Simulation summary

When LuAg5F8 (I-4) is calculated with HSE06, the calculated electronic band gap is 2.48 eV. We ran HSE06 on K2SrCu2Cl6 (C2/m) and found that its calculated electronic band gap is 4.07 eV. When Al3GaO6 (alloy, R-3c) is measured, the band gap is 7.88 eV (film, XPS energy-loss onset). We ran HSE06 on Al₃GaO₆ (R3̄) and found that its calculated electronic band gap is 6.89 eV. When CuRhNiSb (F4̄3m) is calculated with r2SCAN, the calculated electronic band gap is 0.00 eV. When B7NP3As3 (R3m) is calculated with HSE06, the calculated electronic band gap is 0.75 eV. We ran HSE06 on the Zn₃Cd₃S₄Se₂ (100) surface (C2) (d_slab = 6.0 Å) and found that its calculated electronic band gap is 2.95 eV. Measurements on Ni2B (I4/mcm) find a band gap of 0 eV (metallic, no gap). We ran HSE06 on dinickel boride (P6̄2m) and found that its calculated electronic band gap is 0.00 eV. We ran HSE06 on Mg6Pd2AlGa (Pmm2) and found that its calculated electronic band gap is 0.00 eV. When Cu₂CaSi₂N (I4/mmm) is calculated with HSE06, the calculated electronic band gap is 0.00 eV. We ran HSE06 on K3Na3CoF8 (R-3m) and found that its calculated electronic band gap is 5.02 eV. We ran HSE06 on InRbSiO₄ (P31c) and found that its calculated electronic band gap is 4.66 eV. We ran HSE06 on CsH₂F₃ (P2₁2₁2₁) and found that its calculated electronic band gap is 9.26 eV.